Simulation summary

With an estimate of Ce³⁺'s light (PBEsol ΔSCF and a learned potential's force constants), we obtain for Lu2SCl4 (Pnna, orthorhombic) a predicted full width at half maximum of each of the two Ce³⁺ emission sub-bands at 300 K of 230 meV.